First-principles data

| Crystal | Symmetry | Case | Method | Remark | Result | experiment |
|---|---|---|---|---|---|---|
| Ca₃La₄ | I4/mmm, #139 | - | r²SCAN | metallic, and in good metals electrons carry most of the heat | ratio of bulk to shear moduli (K/G) 1.69; longitudinal wave velocity 3.03 km/s; shear sound velocity 1.74 km/s; Debye-averaged speed of sound 1.94 km/s; Debye temperature 168 K; κL,min 0.31 W/mK | - |
| Y–O glass (40 at.% Y and 60 at.% O) | - | Cuᵢ, mean over sites | r²SCAN | the same calculation in HSE06 failed its lab check; a learned potential made the glass | (3+/2+) thermodynamic transition level above the valence band edge 0.12 eV; (2+/+) thermodynamic transition level above the valence band edge 1.03 eV; (+/0) thermodynamic transition level above the valence band edge 3.54 eV; (0/−) thermodynamic transition level above the valence band edge 2.94 eV; (+/−) thermodynamic transition level above the valence band edge 3.24 eV | - |
| YHfNi₂ | P4/mmm, #123 | on the lattice of YHfIr2 | r²SCAN | - | density of states within about 0.2 eV of the Fermi energy 0.615 states/eV per atom; Fermi-surface average of vF 4.347 10⁵ m/s | - |
| Ti₂NbTe₄ | C2/m, #12 | +2.25% biaxial strain in the (001) plane, other dimensions held | PBEsol+DMFT | - | calculated energy gap 0.00 eV | - |
| β-GaS | - | - | G0W0 with the Wannier-Mott model (from r2SCAN) | estimated for the indirect exciton, with the direct one at 3.00 eV, and with the binding by the Wannier-Mott model | calculated Eg^opt (G0W0+BSE) 2.75 eV | band gap = 2.52 eV (layered hexagonal, photoconductivity spectroscopy) |
| Fe₃N | C222₁, #20 | - | r²SCAN | - | elastic tensor component C11 264 GPa; elastic tensor component C12 108 GPa; elastic tensor component C13 105 GPa; elastic tensor component C22 294 GPa; elastic tensor component C23 131 GPa; elastic tensor component C33 293 GPa | - |
| Y3Al3Si | Imm2 | - | r²SCAN | - | elastic tensor component C11 155 GPa; elastic tensor component C12 50.1 GPa; elastic tensor component C13 35.3 GPa; elastic tensor component C22 87.3 GPa; elastic tensor component C23 46.7 GPa; elastic tensor component C33 169 GPa | - |
| La₂Ni₂Zn | C2/c, #15 | - | r²SCAN | - | Zn 3d orbital occupancy per atom 9.9; occupied Zn 3d band centre relative to EF -7.13 eV | - |
| Pb₃Cr₂(PO₄)₄ | P2₁/c, #14 | - | HSE06 | - | calculated energy gap 4.72 eV | - |
| Ba₄MnSb₃O₁₂ | Im3̄m, #229 | - | r2SCAN+U | - | Ba 5d PDOS at EF (states/eV/Ba atom) 0.003; Mn 3d PDOS at EF (states/eV/Mn atom) 0.036; Sb 5s PDOS at EF (states/eV/Sb atom) 0.18; Sb 5p PDOS at EF (states/eV/Sb atom) 0.024; O 2p PDOS at EF (states/eV/O atom) 0.049 | - |
| RbH2PO3 | P21/c | Ba on Rb's site, site 4e at 0.05 0.02 0.23 | r2SCAN with HSE06 band edges | - | zero-phonon line (ZPL) for hole capture at q = 0 5.27 eV; reorganization energy for hole capture by the q = 0 defect 3.79 eV; ⟨ħω⟩ (h⁺ capture, initial q = 0) 89 meV; classical activation energy for non-radiative capture of a hole by the defect with charge 0 0.14 eV; emission maximum assuming radiative hole capture by a center of charge 0 1.48 eV; spectral width of the emission at T = 300 K (h⁺ capture, initial q = 0) 1.41 eV | - |
| Ba2Mn3As2O2 | I4/mmm | (001) surface, ending in half a plane of Ba over MnO2 | r²SCAN | - | work function 2.00 eV | - |